With r2SCAN, we obtain for Ta3CsO8 (No. 167) (temperature: 300) a lattice thermal conductivity κL in the c direction at room temperature from the phonon BTE with the r2SCAN functional of 3.46 W/(m·K).
With r2SCAN+rVV10, we obtain for C17H15NO4 (No. 2) a nearest-neighbour H–N distance of 1.02 Å, a nearest-neighbour C–H distance of 1.08 Å, a nearest-neighbour C–O distance of 1.21 Å and a C–C nearest-neighbor distance of 1.37 Å.
With r2SCAN, we obtain for HfTaMo6 (Amm2) a σ_abs/V for a small spherical nanoparticle in water at λ = 400–700 nm of 11 μm²/μm³ and a σ_abs/V for a small spherical nanoparticle in water at λ = 700–1350 nm of 3.7 μm²/μm³.
With r2SCAN, we obtain for eulytite (bismuth orthosilicate) (absolute temperature 600 K) a Λ_median of heat-carrying phonons of 28 nm, a thermal-conductivity-weighted median phonon group velocity of 2.4 km/s and a median τph (heat carriers) of 9.7 ps.
With r2SCAN, we obtain for Nb4SrO8 (No. 8) a DOS(EF) of 0.17 per eV per atom.
With r2SCAN, we obtain for rock-salt CsCl (Fm-3m) a V/N of 43.0 Å^3/atom. When CsCl (Fm-3m) is measured, the volume is 43.24 Å³/atom (diffraction).
Calculations on CH6N6O5 (No. 2) with r2SCAN+rVV10 yield an energy above the convex hull of 491 meV atom⁻¹, a crystal binding energy relative to isolated atoms of 3.89 eV atom⁻¹ and a calculated density of 1.99 g/cm^3.
With PBEsol, we obtain for ScBiSbInO6 (No. 146) an elastic constant C33 of 77.80 GPa, an elastic constant C44 of 27.40 GPa, a highest Gamma-point phonon wavenumber of the calculated cell of 645.4 1/cm, an alloy formation enthalpy from the R3 parent compounds ScBi2InO6 and ScSb2InO6 of 8.527 meV atom⁻¹, a polycrystalline Poisson's ratio ν (Hill average) of 0.275 and a polycrystalline longitudinal elastic wave velocity vl of 3.914 km/s.